* CrO (R-3m): HSE06 largest atomic moment 3.03 μB, magnetisation 0.00 T
* NiMnP (Pnma): r2SCAN largest atomic moment 3.44 μB, magnetisation 0.00 T, size of the spin polarisation at Fermi level 0.0 %, lead of parallel spins over the best other order -63 meV per magnetic atom
* Fe₂CuTlTe₄ (Fmm2): r2SCAN+rVV10 largest atomic moment 3.33 μB, magnetisation 0.00 T, lead of parallel spins over the best other order -312 meV per magnetic atom
* Sr2CrMoO6 (C2/m): r2SCAN+U largest atomic moment 2.31 μB, magnetisation 0.00 T, lead of parallel spins over the best other order -20 meV per magnetic atom
* CrPdS₂ (R-3m): r2SCAN largest atomic moment 2.51 μB, magnetisation 0.00 T, size of the spin polarisation at Fermi level 0.0 %, lead of parallel spins over the best other order -40.1 meV per magnetic atom
* Mo₃MnK₄O₁₂ (P-1): r2SCAN+U largest atomic moment 4.10 μB, magnetisation 0.00 T, lead of parallel spins over the best other order -5 meV per magnetic atom
* Be₃CuTi₂ (R-3m): PBE largest atomic moment 0.77 μB, magnetisation 0.36 T, size of the spin polarisation at Fermi level 16 %, lead of parallel spins over the best other order 35 meV per magnetic atom [lab value: TiBe1.5Cu0.5 (alloy, Fd-3m): saturation moment per atom 0.08 μB (from spontaneous magnetization)]
* Co₈Ta₄Hf₇ (I4/mmm): r2SCAN largest atomic moment 1.52 μB, magnetisation 0.00 T, size of the spin polarisation at Fermi level 0.0 %, lead of parallel spins over the best other order -1 meV per magnetic atom
* YEuNaF₆ (P3): r2SCAN (remark: the magnetic order is undecided) largest atomic moment 6.77 μB, magnetisation 0.70 T, lead of parallel spins over the best other order 0.0 meV per magnetic atom
* VTl₃F₆ (R-3m): r2SCAN+U (remark: the magnetic order is undecided) largest atomic moment 1.54 μB, magnetisation 0.12 T, lead of parallel spins over the best other order 0.0 meV per magnetic atom
* Fe₂Mn₃SiO₈ (P3m1): r2SCAN+U largest atomic moment 4.03 μB, magnetisation 0.37 T, lead of parallel spins over the best other order -187 meV per magnetic atom
* IrPb₂CaO₆ (P2₁/c): r2SCAN largest atomic moment 0.93 μB, magnetisation 0.00 T, size of the spin polarisation at Fermi level 0.0 %, lead of parallel spins over the best other order -134 meV per magnetic atom
* CrLiO₂ (C2/m): r2SCAN+U largest atomic moment 2.35 μB, magnetisation 0.00 T, lead of parallel spins over the best other order -70 meV per magnetic atom [lab value: CrLiO2 (R-3m): ordered moment 2.68 μB (for Cr, give or take 0.13)]
* Ni₃Ta₂P (P6₃/mmc): r2SCAN largest atomic moment 0.56 μB, magnetisation 0.41 T, size of the spin polarisation at Fermi level 17 %, lead of parallel spins over the best other order 25 meV per magnetic atom
* Al₄Fe₅ (I4/mmm): r2SCAN largest atomic moment 2.82 μB, magnetisation 1.25 T, size of the spin polarisation at Fermi level 39 %, lead of parallel spins over the best other order 119 meV per magnetic atom
* MnAuS₂O₈ (P-1): r2SCAN+U largest atomic moment 4.21 μB, magnetisation 0.29 T, lead of parallel spins over the best other order 6 meV per magnetic atom
* CoCuKF₆ (P4/nmm): r2SCAN+U largest atomic moment 3.07 μB, magnetisation 0.00 T, lead of parallel spins over the best other order -125 meV per magnetic atom
* Cs2CrCl5 (P4/mmm): r2SCAN+U largest atomic moment 2.75 μB, magnetisation 0.00 T, lead of parallel spins over the best other order -12 meV per magnetic atom
* NiSr₂SbO₆ (I4/m): r2SCAN+U largest atomic moment 1.15 μB, magnetisation 0.10 T, lead of parallel spins over the best other order 10.2 meV per magnetic atom
* Fe2CrO4 (Imma): r2SCAN largest atomic moment 3.59 μB, magnetisation 0.46 T, size of the spin polarisation at Fermi level 45 %, lead of parallel spins over the best other order -160 meV per magnetic atom [lab value: Fe2CrO4 (Fd-3m): saturation moment per atom 0.286 μB]
* Fe6CuInH2 (Fm-3m): r2SCAN largest atomic moment 2.44 μB, magnetisation 1.67 T, size of the spin polarisation at Fermi level 29 %, lead of parallel spins over the best other order 154 meV per magnetic atom
* LaGdAc2O6 (Pm): r2SCAN largest atomic moment 6.84 μB, magnetisation 0.00 T, lead of parallel spins over the best other order -1 meV per magnetic atom
* Cr₃Li₂O₆ (C2/m): r2SCAN largest atomic moment 2.17 μB, magnetisation 0.00 T, size of the spin polarisation at Fermi level 0.0 %, lead of parallel spins over the best other order -5 meV per magnetic atom
* Mn3Fe2Co (P3m1): r2SCAN largest atomic moment 3.69 μB, magnetisation 0.05 T, size of the spin polarisation at Fermi level 5 %
* NaFeCl4 (P212121): r2SCAN+U largest atomic moment 3.91 μB, magnetisation 0.00 T, lead of parallel spins over the best other order -3 meV per magnetic atom
* Be₂EuP₂ (P-3m1): r2SCAN largest atomic moment 6.75 μB, magnetisation 0.98 T, size of the spin polarisation at Fermi level 100 %, lead of parallel spins over the best other order 9 meV per magnetic atom
* hexagonal VBaS₃ (P6₃/mmc): r2SCAN largest atomic moment 1.12 μB, magnetisation 0.10 T, size of the spin polarisation at Fermi level 97 %, lead of parallel spins over the best other order 9 meV per magnetic atom
* W₂Fe₂Sr₃O₁₂ (R3): r2SCAN+U largest atomic moment 4.00 μB, magnetisation 0.00 T, lead of parallel spins over the best other order -30 meV per magnetic atom
* Ti₃Li₃Cl₁₄ (P1): r2SCAN+rVV10 (remark: the magnetic order is undecided) largest atomic moment 0.68 μB, magnetisation 0.02 T, lead of parallel spins over the best other order 0.0 meV per magnetic atom
* VCs₃Cl₂F₄ (P4/mmm): r2SCAN+U largest atomic moment 1.50 μB, magnetisation 0.00 T, lead of parallel spins over the best other order -17 meV per magnetic atom
* Mn2Pt4HgGa (Cmmm): PBE largest atomic moment 3.78 μB, magnetisation 0.00 T, size of the spin polarisation at Fermi level 0.0 %, lead of parallel spins over the best other order -120 meV per magnetic atom
* Pd₂Nd₂Ca (C2/m): r2SCAN (remark: 4f moments left out) largest atomic moment 0.09 μB, magnetisation 0.05 T, size of the spin polarisation at Fermi level 5 %, lead of parallel spins over the best other order 18.9 meV per magnetic atom